First-principles data

Calculations on Ac2O8OsTl in P-1 with DFT-HSE06 yield a calculated least direct gap of 1.52 eV.

With DFT-HSE06, we obtain for Ag2S3Zr in Cc a calculated least direct gap of 1.71 eV and a calculated band gap with spin-orbit coupling of 1.48 eV.

With DFT-HSE06, we obtain for C6H6CaCl2N2O in Pc a calculated least direct gap of 5.05 eV and a calculated band gap with spin-orbit coupling of 4.79 eV.

With DFT-HSE06, we obtain for K3FeO3 in C2/m a calculated least direct gap of 3.65 eV.

With r²SCAN+rVV10, we obtain for C4H8Br4STe in P-1 a calculated least direct gap of 2.23 eV and a calculated band gap with spin-orbit coupling of 2.04 eV.

Calculations on HfO2 in Pnma with DFT-r2SCAN yield a calculated least direct gap of 5.15 eV. In experiments on HfO2 (phase not stated), the smallest direct gap is 5.9 eV.

Calculations on IrO6PdRb in P312 with DFT-HSE06 yield a calculated least direct gap of 0.78 eV.

With DFT-HSE06, we obtain for F6KTc in Fm-3m a calculated least direct gap of 2.14 eV.

With DFT-HSE06, we obtain for CsPPbS4 in Pnma a calculated least direct gap of 3.28 eV, a calculated band gap with spin-orbit coupling of 2.95 eV and a calculated least direct gap with spin-orbit coupling of 3.00 eV.

With DFT-r2SCAN, we obtain for AuCKO3 in Ibca a calculated least direct gap of 2.32 eV and a calculated band gap with spin-orbit coupling of 2.16 eV.

With DFT-HSE06, we obtain for LaO9Sb3 in Cmcm a calculated least direct gap of 3.59 eV.

Calculations on alpha-InCl in P213 (on the r2SCAN+rVV10 structure) with PBE0 yield a calculated least direct gap of 3.25 eV.

With DFT-HSE06, we obtain for GaNaP2Sn in R3m a calculated least direct gap of 2.16 eV.

With B3LYP, we obtain for HfO4Zn2 in P4122 a calculated least direct gap of 4.78 eV, a calculated band gap with spin-orbit coupling of 4.78 eV, a density of 7.30 g/cm³ and an energy above competing phases of 93 meV/atom.

With DFT-HSE06, we obtain for CsO8PdS2 in P-1 a calculated least direct gap of 1.28 eV.

With DFT-HSE06, we obtain for HgLi2S2 in C2/m a calculated least direct gap of 3.71 eV, a calculated band gap with spin-orbit coupling of 3.43 eV and a calculated least direct gap with spin-orbit coupling of 3.73 eV.

With DFT-HSE06, we obtain for MgTe in Pa-3 a calculated least direct gap of 2.31 eV. In the lab, MgTe (F-43m) shows a band gap of 3.6 eV.

Calculations on Ca3Cu2O14Si4 in C2/c with DFT-HSE06 yield a calculated least direct gap of 2.35 eV.

With DFT-r2SCAN, we obtain for Cs2Na2O4Th in C2/m a calculated least direct gap of 2.84 eV and a calculated band gap with spin-orbit coupling of 2.64 eV.

Calculations on Bi4O15SrTi4 in Cmc21 with DFT-HSE06 yield a calculated least direct gap of 4.16 eV, a calculated band gap with spin-orbit coupling of 3.69 eV and a calculated least direct gap with spin-orbit coupling of 3.76 eV.

Calculations on defect chalcopyrite Ga2HgS4 with DFT-r2SCAN yield a calculated least direct gap of 2.05 eV. In experiments on Ga2HgS4 (I-4), the smallest direct gap is 2.84 eV.

Calculations on BaSrCaH4F2 in I4mm with DFT-HSE06 yield a calculated least direct gap of 3.09 eV and a calculated band gap with spin-orbit coupling of 2.51 eV.

With DFT-HSE06, we obtain for C2H10CeCl3O3 in P-1 a calculated least direct gap of 4.66 eV.

Calculations on Bi4Nb2O11SrTe in Pmc21 with DFT-HSE06 yield a calculated least direct gap of 2.01 eV.